Computed values

1. low kalsilite (KAlSiO4): DFT (r2SCAN) computed smallest valence-to-conduction band separation at the same k-point 5.31 eV
2. KMoO2 (R-3m, no. 166): hybrid DFT (HSE06) computed smallest valence-to-conduction band separation at the same k-point 2.98 eV, ρ 5.18 g/cm3, energy above the convex hull of competing phases 239 meV atom⁻¹
3. Cd(NH3)2F2 (C2/m, no. 12): hybrid DFT (HSE06) computed smallest valence-to-conduction band separation at the same k-point 5.58 eV, computed E_gap with SO coupling 5.29 eV
4. rock-salt NaBr (Fm-3m): OFR2 computed smallest valence-to-conduction band separation at the same k-point 4.56 eV; vs experiment: band gap = 7.1 eV
5. CaLa2SnO6 (P2_1/c, no. 14): hybrid DFT (HSE06) computed smallest valence-to-conduction band separation at the same k-point 6.17 eV
6. Zn2Ni3O8 (P6_3mc, no. 186): hybrid DFT (HSE06) computed smallest valence-to-conduction band separation at the same k-point 1.97 eV, computed E_gap with SO coupling 1.83 eV
7. ordered Na0.5Li0.5InTe2 (I-4, no. 82): HSE06+D3 computed smallest valence-to-conduction band separation at the same k-point 2.36 eV, computed E_gap with SO coupling 2.09 eV, ρ 4.77 g/cm3, energy above the convex hull of competing phases 49 meV atom⁻¹
8. TlC6OF5 (P-1, no. 2): GW (G₀W₀@r2SCAN) computed smallest valence-to-conduction band separation at the same k-point 5.07 eV, renormalisation factor Z at the valence-band maximum 0.80, renormalisation factor Z at the conduction-band minimum 0.84, computed E_gap with SO coupling 4.91 eV, computed direct gap E_g,dir with spin-orbit coupling included 5.00 eV
9. ordered LaSe1.75S0.25 (P1, no. 1): GW (G₀W₀@r2SCAN) computed smallest valence-to-conduction band separation at the same k-point 1.55 eV, renormalisation factor Z at the valence-band maximum 0.76, renormalisation factor Z at the conduction-band minimum 0.79, computed E_gap with SO coupling 0.75 eV, computed direct gap E_g,dir with spin-orbit coupling included 1.54 eV
10. Zn3As2 (P42/nmc), on the r2SCAN structure: G₀W₀@r2SCAN, plus r2SCAN's shift by spin-orbit coupling computed smallest valence-to-conduction band separation at the same k-point 0.49 eV; vs experiment: Zn3As2 (I41/acd): band gap = 1.0 eV
11. Sm2(SeO3)3 (P-1, no. 2): hybrid DFT (HSE06) (remark: 4f levels left out) computed smallest valence-to-conduction band separation at the same k-point 5.34 eV, computed E_gap with SO coupling 5.29 eV
12. C6H18HgMnN4Sb2Se5 (P-1, no. 2): hybrid DFT (HSE06) computed smallest valence-to-conduction band separation at the same k-point 2.15 eV, computed E_gap with SO coupling 2.11 eV